Computed values

garnet-type Co₃Al₂Si₃O₁₂ | revTPSS | elastic constant C33: 304 GPa | elastic constant C44: 89.1 GPa | elastic constant C66: 89.1 GPa
Mg2Ag3Zn2 in C2/m | DFT (r2SCAN) | bulk modulus: 80 GPa
Fe in Fd3̄m | DFT (r2SCAN) | nearest neighbours (Fe–Fe): 2.35 Å
Cs₂NaLaH₆ in Fm3̄m | hybrid DFT (HSE06) | net magnetic moment: 0.0 μB per atom
Cu₄Al₂InGaO₈ in C2/m | hybrid DFT (HSE06) | energy of mixing from Cu2AlGaO4 and Cu2AlInO4 in the P2/m structure: 14.24 meV/atom
TaAu2Al in P63/mmc | hybrid DFT (HSE06) | volume: 17 Å³ per atom
FeAl2Te4 in I-4 | DFT (r2SCAN) | shear modulus: 16 GPa | Young's modulus: 41 GPa
Ba₅Ru₂O₉(O₂) in C2/c | r2SCAN shifted to the HSE06 gap | refractive index at long wavelengths: 2.19 | electronic permittivity: 4.78 | refractive index at 589 nm: 2.31 | birefringence at long wavelengths: 0.075 | birefringence at 589 nm: 0.116 | onset of direct absorption at 1 per μm: 2.78 eV
MgGaRhO₄ in P4₁22 | r2SCAN with spin–orbit coupling | valence spin splitting: 5 meV | valence spin splitting coefficient α: 0.08 eV Å | conduction spin splitting: 1 meV
In2AsP in I-42d, O on P's site | hybrid DFT (HSE06) | transition level above valence band (+1/0): 0.91 eV | transition level below conduction band (+1/0): 0.00 eV
AgInTeS in I2₁2₁2₁, -2% uniaxial strain along [100] | DFT (PBEsol) (remark: doubtful: the gap is so narrow that the bands may be crossed or inverted) | theoretical band gap: 0.1 eV
NH4Na2Tl3Be2InAlF14 in P1, gap: G0W0 | G₀W₀@r2SCAN | theoretical least direct gap by G0W0, before the exciton: 6.98 eV
Ta3Au on H-terminated diamond(110) | DFT (r2SCAN) | interface energy: 1.33 J/m²
AgZn₂GaTe₄ in I4̄2m | r2SCAN+rVV10 | electron density of states mass: 0.10 m_e | effective density of conduction states at 300 K: 8.5e+17 per cm³ | distance to the next conduction band: 1.01 eV | hole mass: 0.52 m_e | hole density of states mass: 0.93 m_e | effective density of valence states at 300 K: 2.2e+19 per cm³
SrThN2 in R-3m, temperature: 600, bands: hse06, carriers: holes, doping: 19 | r2SCAN's bands fitted to HSE06's (with spin-orbit coupling) | band gap of the bands used, in HSE06 with spin-orbit coupling: 1.55 eV
NaCl-type ScS, at 600 K | DFT (r2SCAN) | median free path (heat carriers): 110 nm | median speed (heat carriers): 4.1 km/s | median lifetime (heat carriers): 22 ps
ZrSe₅ in Cmcm | vdW-DF3-opt1 | volume: 26 Å³ per atom
SrHg₂Sn₂ in C2/m, mobile electrons | r2SCAN with spin–orbit coupling (remark: The undoped crystal's own electrons and holes change the coefficient by 10 μV/K or more up to 10²¹ per cm³ at 300 K, up to 10²¹ at 600 K and up to 10²¹ at 900 K, and the second set's often at heavier doping and lower temperature too. Those values hang on the overlap, and on giving electrons and holes the same relaxation time. r2SCAN can close a real gap) | Seebeck coefficient at 900 K (doping 1e+18 per cm³): -11 μV/K | Seebeck coefficient at 900 K (doping 1e+19 per cm³): -11 μV/K | Seebeck coefficient at 900 K (doping 1e+20 per cm³): -11 μV/K | Seebeck coefficient at 900 K (doping 1e+21 per cm³): -12 μV/K
LiIrIn₂ in Fm3̄m | hybrid DFT (HSE06) | theoretical band gap: 0.0 eV
Sc₂Zr₅O₁₃ in P1 | DFT (r2SCAN) | net magnetic moment: 0.0 μB per atom
Zn₃Se₂S in Cc, at 600 K | DFT (r2SCAN) | lattice thermal conductivity (a): 6.8 W/(m K) | lattice thermal conductivity (b): 6.1 W/(m K) | lattice thermal conductivity (c): 6.7 W/(m K)
Ba3ScPt2Zn2O3 in P4/mmm | DFT (r2SCAN) (remark: with spin-orbit coupling) | energy above competing phases: 75 meV/atom
C12H12CoN4O4 in C2/c | r2SCAN+rVV10 | elastic constant (C44): 3.3 GPa | elastic constant (C55): 6.2 GPa | elastic constant (C66): 3.2 GPa | elastic constant (C15): 2.7 GPa | elastic constant (C25): 1.6 GPa | elastic constant (C35): 1.0 GPa
CsNa₂Au₃Br₆ in C2/m | DFT (r2SCAN) (remark: doubtful) | hole mass (harmonic mean over directions): 2.141 m_e
ZnCrP₂O₇ in P2₁/c | r2SCAN+U shifted to the HSE06 gap | refractive index at long wavelengths: 1.68 | electronic permittivity: 2.81 | refractive index at 589 nm: 1.69 | birefringence at long wavelengths: 0.037 | birefringence at 589 nm: 0.039 | Abbe number: 64
Zn₃N₂ in P6₃/mmc | DFT (r2SCAN) | volume: 12 Å³ per atom
SrLaMg₄Pt₂ in Amm2 | DFT (r2SCAN) | absorption of a small sphere in water (400 to 700 nm): 23 μm²/μm³ | absorption of a small sphere in water (700 to 1350 nm): 6.1 μm²/μm³
YGe (010) contact on CdCl₂ (0001) | r2SCAN+rVV10 with HSE06 band edges (remark: this method failed a lab check: a barrier's change between two metals on one substrate) | electron barrier: 0.304 eV | hole barrier: 4.56 eV
Rh₃Ru in Pm3̄m | DFT (r2SCAN) | volume: 14 Å³ per atom
SrMg₃SiN₄ in I4₁/a | vdW-DF-cx | volume: 13 Å³ per atom [measured: volume 12.40 Å³/atom (293 K, diffraction)]
Nb₁₃Au₃ in Pmmm | DFT (r2SCAN) | states at the Fermi level: 1.03 per eV per atom
Sr(NO3)2 in Pa-3 | DFT (r2SCAN) | mean phonon frequency (Sr): 117 cm-1 | mean phonon frequency (N): 948 cm-1 | mean phonon frequency (O): 479 cm-1